Computed values

Within r2SCAN, Al5Mn2Ta in I4/mmm, no. 139 is found to have a volume of 15 Å³/atom.
Within r2SCAN, MnNi2 in C2/m is found to have a volume of 12 Å³/atom.
Au4Pd4PtBa3 in C2/m, no. 12 (superlattice with 1/1 periodicity) was studied in HSE06, where its volume equals 22 Å³/atom.
Within r2SCAN, La3Co4Si4 in Immm is found to have a volume of 18 Å³/atom.
Within r2SCAN, BaH2SiP4O14 in P-1, no. 2 is found to have a volume of 12 Å³/atom. In experiments on BaH2SiP4O14 (P-1), the volume is 11.63 Å³/atom (diffraction).
Within r2SCAN, Al9Rh2Ba in P6/mmm, no. 191 is found to have a volume of 19 Å³/atom.
Within r2SCAN, MgSrP3O2N5 in P21/c, no. 14 is found to have a volume of 12 Å³/atom.
In5PSb4 in I-4, no. 82 was studied in r2SCAN, where its volume equals 33 Å³/atom.
C16H12N4S2 in P-1, no. 2 was studied in r2SCAN+rVV10, where its volume equals 10 Å³/atom.
Within PET-OMat-S (machine-learned potential), Cu4AlTa in F-43m, no. 216 is found to have a volume of 13 Å³/atom.
Within r2SCAN, AuPd3Pt8 in C2/m, no. 12 is found to have a volume of 15 Å³/atom.
Within r2SCAN+rVV10, RbBeInCl4 in P21/m is found to have a volume of 27 Å³/atom.